First-principles data

Formula  Space group  Case  Method  Remark  Volume per atom [A^3/atom]  experiment
monoclinic Fe₄Rh  C2/m, #12  -  r2SCAN  -  12.5  -
orthorhombic Ga₂Al₃N₅  Imm2, #44  at 15 GPa  PBEsol  -  10.1  -
YNi2Ga2  I4/mmm  -  r2SCAN+rVV10  -  16.0  -
orthorhombic TiGeSi₂O₈  Immm, #71  -  PBEsol  -  8.9  -
powellite (calcium molybdenum oxide)  -  -1.5% uniaxial strain along [110]  HSE06  -  13.0  unstrained CaMoO4 (I41/a): volume = 12.99 Å³/atom (298 K, diffraction)
tetragonal GaSi₂Sb  I4̄2d, #122  -  r2SCAN+rVV10  -  24.2  -
tetragonal Mn₂AlGe  I4/mmm, #139  -  r2SCAN  -  13.8  -
indium(III) antimonide (InSb)  -  +1% uniaxial strain along [110]  HSE06  doubtful: the k-mesh, or the interpolation on it, may be too coarse  35.1  unstrained InSb (F-43m): volume = 33.85 Å³/atom (diffraction)
RbAgZnO2  I4mm  -  LDA  -  17.4  -
trigonal WVS₃Se  P3m1, #156  +1% biaxial strain in the (0001) plane  r2SCAN+D3(BJ)  -  18.6  -
monoclinic Ni₈AgAu  P2/m, #10  -  SevenNet-l3i5 (machine-learned potential)  -  12.5  -
tetragonal YIr₂Ge₂  I4/mmm, #139  -  r2SCAN  -  17.5  -